Computed values

At the HSE06 hybrid DFT level, CuAu3Cl4 (I-42m) (same cell size and shape as Ag3CuCl4) shows a calculated minimum direct band gap of 0.952 eV. According to HSE06 hybrid DFT, the (100) surface of CdZn4SeTe4 (Imm2) (6.4 Å film) has a calculated minimum direct band gap of 2.561 eV. At the DFT-LDA level, Ca2RbCl5 (Immm) (+3.6% [010]/[100] shear strain) shows a calculated minimum direct band gap of 4.419 eV. According to HISS, Zn2Pb2S3Te (Pm) (same cell size and shape as Pb2Cd2S3Te) has a calculated minimum direct band gap of 2.390 eV. According to DFT-LDA, rubidium hydride (R3m) has a calculated minimum direct band gap of 2.557 eV. In the lab, RbH (Fm-3m) shows an optical gap of 4.91 eV (at an unstated temperature, by optical transmission). According to sX-LDA, C23H11F5O2S2 (P-1) (P = 1 GPa) has a calculated minimum direct band gap of 1.736 eV. According to revTPSS, Si2PN3 (P21) (same cell size and shape as Ge2PN3) has a calculated minimum direct band gap of 1.986 eV. At the r2SCAN+rVV10 level, Te2PtS6 (C2/m) (-0.75% [010] uniaxial strain) shows a calculated minimum direct band gap of 1.011 eV. At the HSE06 hybrid DFT level, Pb4HgS5 (R-3m) shows a calculated minimum direct band gap of 1.048 eV. According to DFT-LDA, SrAl2C2 (P-3m1) has a calculated minimum direct band gap of 1.313 eV. According to HSE06 hybrid DFT, Zn4Mg4S7Se (P3m1) (biaxially strained by +3% in the (10-10) plane, cell otherwise fixed) has a calculated minimum direct band gap of 2.751 eV, a strain energy of 17.37 meV per atom and a mean in-plane normal stress in the tension-positive convention of 3.991 GPa. According to HSE06 hybrid DFT, Ta2SnO6 (C2/c) (-1% uniaxial strain along [010]) has a calculated minimum direct band gap of 3.122 eV, a strain energy of 0.626 meV per atom and a stress along the uniaxial loading direction (positive for tension) of -1.544 GPa.